Computed values

SnMn₂ (P4/nmm, no. 129) was studied in PBEsol (remark: doubtful), where its ΔEf equals 0.1 eV per atom. a (001)-oriented DyAsTe surface (Pnma, no. 62) (Dy-terminated, with Te beneath, from the bulk band edges) was studied in HSE06 (remark: 4f levels left out), where its surface ionization energy equals 4.5 eV. CaFr₂At₄ (I4/mmm, no. 139) was studied in PBEsol ΔSCF, scaled to measurement, where its estimated position of the lowest-energy 4f–5d absorption of trivalent cerium equals 3.19 eV. Within r2SCAN+rVV10, Cu2HgSnTe4 (Pna21) is found to have a bulk elastic modulus of 29 GPa. Within r2SCAN+SOC, ZnAl2Te3Se (P1) is found to have an intrinsic σ/τ along the most conductive axis at 900 K of 6.3e-05 ×10¹⁸ per Ω m s, an undoped σ/τ along the second-best conducting axis at 900 K of 4e-05 ×10¹⁸ per Ω m s and an undoped conductivity-to-relaxation-time ratio in the third most conductive principal direction at 900 K of 2.4e-05 ×10¹⁸ per Ω m s. Within HSE06+SOC, electrons in Cu2ScGaO4 (P-3m1) is found to have a thermoelectric power at 300 K and a carrier density of 1e+18 cm⁻³ of -403 μV K⁻¹, a thermoelectric power at 300 K and a carrier density of 1e+19 cm⁻³ of -213 μV K⁻¹ and a thermoelectric power at 300 K and a carrier density of 1e+20 cm⁻³ of -70 μV K⁻¹. Rb2HgHfI6 (R-3) was studied in r2SCAN+rVV10, where its magnitude of the Hf quadrupole coupling constant equals 156 MHz, its highest NQR transition frequency for Hf equals 33.3 MHz, its I-site Vzz equals 23.3 ×10²¹ V/m², its ηQ(I) equals 0.21, its magnitude of the I quadrupole coupling constant equals 388 MHz and its highest NQR transition frequency for I equals 115 MHz. As measured, Mg(OH)F (phase not stated) has a density of 2.743 g/cm³ (X-ray density, X-ray cell volume). magnesium hydroxyfluoride (Pnma, no. 62) was studied in r2SCAN+rVV10, where its mass per unit volume equals 2.85 g/cm^3, its E_hull (compound itself excluded from the hull) equals -5 meV per atom and its cohesive energy Ec equals 4.63 eV per atom. Ga₃InPAs₃ (Amm2, no. 38) was studied in PBEsol, where its ΔEf equals -0.3 eV per atom. Within r2SCAN, Sn₆Rh₄Zr (I4̄2m, no. 121) is found to have a resistivity × MFP, worst axis of 34.5 ×10⁻¹⁶ Ω m². Ga₃Zn₃Nb₂ (Fmmm, no. 69) was studied in r2SCAN, where its ΔEf equals -0.3 eV per atom. Within HSE06, AcInTe2 (P21/m) is found to have a calculated lowest direct bandgap of 1.841 eV. Within r2SCAN+rVV10, P63/mmc MoS2(0001) on P-62m CaP(10-10) is found to have a work of separation W_sep of 0.679 J/m2, a shortest distance across the interface of 2.86 angstrom and an interface dipole of 1.63 eV. FeB-type hafnium monosilicide (Pnma, no. 62) was studied in the Boltzmann equation for a metal (on r2SCAN's electron-phonon coupling, with PBEsol's spin-orbit correction), where its electron mean free path at 300 K equals 18.2 nm, its phonon-limited electrical resistivity at 300 K equals 24.23 μΩ·cm, its ρ(300 K) for 8 nm × 8 nm wire (r2SCAN, SOC-corrected where applicable) equals 63.6 μΩ·cm, its r2SCAN Drude scattering time τ of electrons at 300 K, including any SOC correction equals 35.0 fs, its ρ_max/ρ_min over directions (r2SCAN, SOC-corrected where applicable) equals 1.28 and its electrical resistivity due to phonon scattering at 300 K in the direction of highest conductivity (r²SCAN plus any spin-orbit coupling correction) equals 21.61 μΩ·cm. Sr₂TlKCl₆ (R3, no. 146) was studied in r2SCAN+rVV10, where its average net Bader charge per K atom equals 0.87 e, its average net Bader charge per Tl atom equals 0.76 e, its average net Bader charge per Sr atom equals 1.63 e and its average net Bader charge per Cl atom equals -0.81 e. Ag₂PdCa₅ (Pbam, no. 55) was studied in r2SCAN, where its Pd 4d electron count per atom (filled states) equals 9.7, its centre of gravity of the occupied Pd 4d states with respect to the Fermi energy equals -3.16 eV, its Ag 4d electron count per atom (filled states) equals 9.9 and its centre of gravity of the occupied Ag 4d states with respect to the Fermi energy equals -5.02 eV. TlSrAlF6 (Imma) was studied in HSE06, where its calculated energy gap equals 6.5 eV. Rh₂SrB₂ (Fddd, no. 70) was studied in r2SCAN, where its B-site Vzz equals 1.04 ×10²¹ V/m², its ηQ(B) equals 0.96, its magnitude of the B quadrupole coupling constant equals 1.02 MHz and its highest NQR transition frequency for B equals 0.584 MHz. Within r2SCAN+rVV10 with HSE06 band edges, a Si substitutional on P (Si_P) in CuP₁₀ (P1̄, no. 2) (site 2i at 0.5 0.63 0.25, in the growth that favours it most) is found to have a formation energy E_f of the defect with charge 0 for a Fermi level at the top of the valence band of 1.54 eV and a formation energy E_f of the defect with charge -1 for a Fermi level at the top of the valence band of 1.97 eV. YPd4In (F-43m) was studied in r2SCAN, where its electronic density of states at the Fermi level N(EF) equals 0.48 per eV per atom. hafnium disulfide (P6₃/mmc, no. 194) was studied in r2SCAN+rVV10, where its mean atomic volume equals 22 Å³/atom. Within HISS, BiLa₄SbSe₂ (P2/m, no. 10) is found to have a mean atomic volume of 32 Å³/atom. In₃PdLa₆ (P2₁/m, no. 11) was studied in r2SCAN, where its resistivity × MFP, worst axis equals 46.1 ×10⁻¹⁶ Ω m². W₃V₂Nb₂ (C2/m, no. 12) was studied in r2SCAN, where its Nb-site Vzz equals -2.73 ×10²¹ V/m², its ηQ(Nb) equals 0.01, its magnitude of the Nb quadrupole coupling constant equals 21.1 MHz, its highest NQR transition frequency for Nb equals 3.52 MHz, its V-site Vzz equals -0.29 ×10²¹ V/m² and its ηQ(V) equals 0.29. a (011)-oriented Na₂CrO₄·4H₂O surface (P2₁/c, no. 14) (H-terminated, with half a layer of O, half a layer of O, H, NaH₂ and OH₂ beneath) was studied in r2SCAN, where its specific surface energy equals 0.3 J/m2. Within r2SCAN, GdSeO₄Cl (C2/m, no. 12) is found to have a valence-band effective DOS at 300 K of 3.2e+20 cm⁻³, a separation of the two highest valence bands in the VBM spin channel of 0.29 eV and an E_VBM − E_VBM(opposite spin) of 0.05 eV. Within r2SCAN, Zn₂₀Rh₂U (Fd3̄m, no. 227) is found to have a calculated fundamental gap including spin–orbit effects of 0.00 eV. Within r2SCAN, zinc selenate (I4̄, no. 82) is found to have an effective mass of holes in the a–b plane of 6.1 m0 and a hole effective mass along the c axis of 7.0 m0. Within r2SCAN+U+rVV10 shifted to the HSE06 gap, Mn(NH₂SO₃)₂·4H₂O (P2₁/c, no. 14) is found to have a nb(589 nm) of 1.56, a 589 nm refractive index along an indicatrix axis inclined at 7° to a of 1.58 and a refractive index approximately perpendicular to (001) at a wavelength of 589 nm of 1.60. BiSeO₃Cl (Pnma, no. 62) was studied in r2SCAN, where its electron effective mass along b equals 0.77 m0, its electron mass parallel to the c-axis equals 1.2 m0 and its effective electron mass in the a direction equals 1.6 m0. P-type conduction in NaCsTe (P4/nmm, no. 129) was studied in r2SCAN+SOC, where its thermoelectric power at 300 K and a carrier density of 1e+18 cm⁻³ equals 495 μV K⁻¹, its thermoelectric power at 300 K and a carrier density of 1e+19 cm⁻³ equals 299 μV K⁻¹, its thermoelectric power at 300 K and a carrier density of 1e+20 cm⁻³ equals 122 μV K⁻¹ and its thermoelectric power at 300 K and a carrier density of 1e+21 cm⁻³ equals 45 μV K⁻¹. potassium tetrachloroaurate(III) (P2₁/c, no. 14) (+0.8% uniaxial strain along [010]) was studied in HSE06@PBE, where its calculated energy gap equals 2.8 eV.